We ran PBEsol+DMFT on the (110) face of Hf2 Mo1 Pd1 (Fm-3m) (11.5 Å film) and found that its electronic heat capacity coefficient γ is 6.928 mJ/(mol K²).

When N4 Nb1 V3 (Pmm2) is calculated with PBEsol+DMFT, the electronic heat capacity coefficient γ is 2.192 mJ/(mol K²).

We ran PBEsol+DMFT on Ca2 Cu1 N2 Pd1 (Pmmm) and found that its electronic heat capacity coefficient γ is 12.372 mJ/(mol K²).

When TaNi2Si2 (I4/mmm) is calculated with PBEsol+DMFT, the electronic heat capacity coefficient γ is 4.885 mJ/(mol K²).

When PtPdTe4 (P-3m1) is calculated with PBEsol+DMFT, the electronic heat capacity coefficient γ is 6.240 mJ/(mol K²).

When Co1 Ga4 Ru1 Sc3 (P-6) is calculated with PBEsol+DMFT, the electronic heat capacity coefficient γ is 14.760 mJ/(mol K²).

We ran PBEsol+DMFT on the (110) face of Al5 Ni2 Pt2 Ru1 (P4mm) (6.4 Å film) and found that its electronic heat capacity coefficient γ is 12.02 mJ/(mol K²).

We ran PBEsol+DMFT on delafossite PdCoO2 (R-3m) (+0.8% biaxial strain in the (10-10) plane) and found that its electronic heat capacity coefficient γ is 1.448 mJ/(mol K²). As measured, unstrained PdCoO2 (R-3m) has a Sommerfeld coefficient of 1.28 mJ/(mol K²).